DFT results

When Sr<sub>2</sub>CuF<sub>6</sub> (Cmce) is calculated with r²SCAN+U, the theoretical smallest valence-to-conduction band separation at the same k-point is 2.75 eV.

We ran DFT-HSE06 on TlIrCl<sub>6</sub> (R-3m) and found that its theoretical smallest valence-to-conduction band separation at the same k-point is 2.02 eV, its theoretical band gap with SOC is 1.70 eV and its theoretical direct band gap with SOC is 1.70 eV.

When In2SnBr6 (P-1) is calculated with DFT-HSE06, the theoretical smallest valence-to-conduction band separation at the same k-point is 2.81 eV.

In the lab, MoO3 (orthorhombic alpha-MoO3, Pnma) shows a smallest direct gap of 3.2 eV (nanostructure, diffuse reflectance spectroscopy). We ran DFT-HSE06 on MoO<sub>3</sub> (molybdenum trioxide) (Pc) and found that its theoretical smallest valence-to-conduction band separation at the same k-point is 3.39 eV.

We ran DFT-r2SCAN on KBO<sub>2</sub> (potassium metaborate) (R-3c) and found that its theoretical smallest valence-to-conduction band separation at the same k-point is 4.79 eV.

When CoCl<sub>3</sub>F<sub>4</sub> (P-1) is calculated with DFT-HSE06, the theoretical smallest valence-to-conduction band separation at the same k-point is 0.59 eV.

As measured, MgSiO3 (enstatite, Pbca) has a band gap of 8.8 eV (300 K, normal-incidence specular reflectance). When MgSiO3 post-perovskite (Cmcm) is calculated with DFT-HSE06, the theoretical smallest valence-to-conduction band separation at the same k-point is 7.03 eV and the theoretical band gap with SOC is 7.02 eV.

When alpha-InCl (P213) (on the r2SCAN+rVV10 structure) is calculated with HLE17, the theoretical smallest valence-to-conduction band separation at the same k-point is 2.83 eV.

When PrGaO<sub>3</sub> (praseodymium gallate) (Pnma) is calculated with DFT-HSE06 (remark: 4f levels left out), the theoretical smallest valence-to-conduction band separation at the same k-point is 5.57 eV.

When Ca3N2 (Ia-3) is measured, the band gap is 1.55 eV (α, anti-bixbyite). When anti-bixbyite calcium nitride is calculated with DFT-HSE06, the theoretical smallest valence-to-conduction band separation at the same k-point is 2.09 eV and the theoretical band gap with SOC is 2.05 eV.

When NaAgPuCl5 (C2/c) is calculated with DFT-HSE06, the theoretical smallest valence-to-conduction band separation at the same k-point is 3.38 eV.

When KTlSnSe<sub>2</sub> (C2/m) is calculated with DFT-HSE06, the theoretical smallest valence-to-conduction band separation at the same k-point is 1.60 eV, the theoretical band gap with SOC is 1.32 eV and the theoretical direct band gap with SOC is 1.55 eV.